Formula	Space group	System	Functional	Result	experimental value
Cs2TeCl	C2/m, no. 12	-	r2SCAN+rVV10	volume 47 Å³ per atom	-
MnSbS2Cl	Pnma	-	DFT-PBE	D_calc 4.05 g/cm3; energy relative to the most stable decomposition products 7 meV/atom; cohesive energy (E_coh) 3.42 eV atom⁻¹	-
Nb16Ac2Ba5O40	Pm, no. 6	wavelength: 555, thickness: 200	r2SCAN, for the best-conducting or the mean polarisation	lowest plasmon energy (best-conducting or mean polarization) 1.35 eV	-
LaMg2In	Fm-3m	-	DFT-r2SCAN	volume 25 Å³ per atom	-
CaBaF4	R-3m, no. 166	-	DFT (LDA)	theoretical minimum direct energy gap 6.457 eV	-
LaAgPb2	P4/nmm	-	DFT-r2SCAN	magnetic moment per atom 0.0 μ_B/atom	-
GaZn2AsTe2	Pmn21, no. 31	-	r2SCAN+rVV10	formation energy from the elements -0.5 eV atom⁻¹	-
alpha-Ca	-	under biaxial strain of +2% in the (111) plane, other dimensions fixed	DFT-PBEsol	product of resistivity and electron mean free path along the c direction 12.62 10⁻¹⁶ Ω m²; E(ε) − E(0) 4.178 meV/atom; average of the two in-plane principal stresses (tension taken as positive) 0.821 GPa	-
Ag2ICl	P3m1	-	r2SCAN+rVV10	formation energy from the elements -0.4 eV atom⁻¹	-
Lu6O7S2	Pm, no. 6	-	DFT-PBE	volume 15 Å³ per atom	-
YLiSe	R-3m, no. 166	-	DFT-r2SCAN	width of the transparency window above the lowest plasmon 0.32 eV; spectral bandwidth of optical hyperbolicity 0.14 eV; chroma √(a*² + b*²) 4; color coordinate L* 64; CIELAB red–green component 1; CIELAB b* 4	-
Ta2NbC3	I4/mmm, no. 139	-	DFT-PBEsol	lowest optical phonon frequency at Γ (imaginary shown as negative) 137.0 cm⁻¹; ab-plane electron-phonon resistivity at 300 K 14.12 micro-ohm cm; c-axis electron-phonon resistivity at 300 K 29.93 micro-ohm cm; electron-phonon coupling parameter 0.630; electronic mean free path at T = 300 K 5.702 nm	-
Ba2LaAl2NbO9	P-3m1	compare: mixture	DFT (LDA)	volume V calculated within the local density approximation (LDA) 11.63 Å³ per atom; E_f (LDA) -3.431 eV atom⁻¹	-
Li2MnTeSe	R3m	-	DFT-r2SCAN	volume 24 Å³ per atom	-
beta-Li3Sb	-	-	HSEsol	volume 17 Å³ per atom	volume = 17.64 Å³/atom (diffraction)
GaCuCl4	P-42c, no. 112	-	r2SCAN+rVV10	D_calc 3.23 g/cm3; energy relative to the most stable decomposition products -34 meV/atom; cohesive energy (E_coh) 3.22 eV atom⁻¹	-